DFT results

| compound | space group | method | bulk modulus B [GPa] | measured |
|---|---|---|---|---|
| indium sulfide (In2S3) | C2/m | DFT (r2SCAN) | 48 | In2S3 (I41/amd): bulk modulus 63 GPa (powder, high-pressure X-ray diffraction) |
| AlWO4 | C2/m | DFT (r2SCAN) | 266 | - |
| calcium indium silicide (Ca2InSi2) | Cmmm | DFT (r2SCAN) | 49 | - |
| BeCu2SiTeSe3 | Pm | PET-OMat-S (machine-learned potential) | 56 | - |
| barium manganese palladium arsenide (Ba2MnPd3As4) | P-4m2 | DFT (r2SCAN) | 77 | - |
| strontium iridium oxide (Sr5Ir3O12) | P-62m | DFT (r2SCAN) | 124 | - |
| intermetallic Pd3Au5 | Cmmm | DFT (r2SCAN) | 165 | - |
| Nd3Pt8Ga3 | C2/m | DFT (r2SCAN) | 130 | - |